{"formula": "H2C5N4 (Pca21, Z = 4, 295 K, diffraction)", "source": "experimental", "unit cell volume": "549.4 Å³, or 12.49 Å³ per atom"}
{"formula": "Li4BH10N3 (I213, 144 atoms per cell, 293 K, diffraction)", "source": "experimental", "unit cell volume": "1216 Å³, or 8.44 Å³ per atom"}
{"formula": "Rb2PdC2 (P-3m1, Z = 1, 298 K, neutron powder diffraction)", "source": "experimental", "unit cell volume": "131.4 Å³, or 26.29 Å³ per atom"}
{"formula": "SnF4 (I4/mmm, 10 atoms per cell, diffraction)", "source": "experimental", "unit cell volume": "130.1 Å³, or 13.01 Å³ per atom"}
{"formula": "KNbO3 (cubic perovskite, Pm-3m, Z = 1)", "source": "experimental", "unit cell volume": "65.01 Å³, or 13.00 Å³ per atom"}
{"formula": "VIr (Cmmm, Z = 4, diffraction)", "source": "experimental", "unit cell volume": "109.4 Å³, or 13.67 Å³ per atom"}
{"formula": "PbO2 (tetragonal, P42/mnm, 6 atoms per cell)", "source": "experimental", "unit cell volume": "83.98 Å³, or 14.00 Å³ per atom"}
{"formula": "NaHCN2 (Pbcm, 20 atoms per cell, diffraction)", "source": "experimental", "unit cell volume": "237.2 Å³, or 11.86 Å³ per atom"}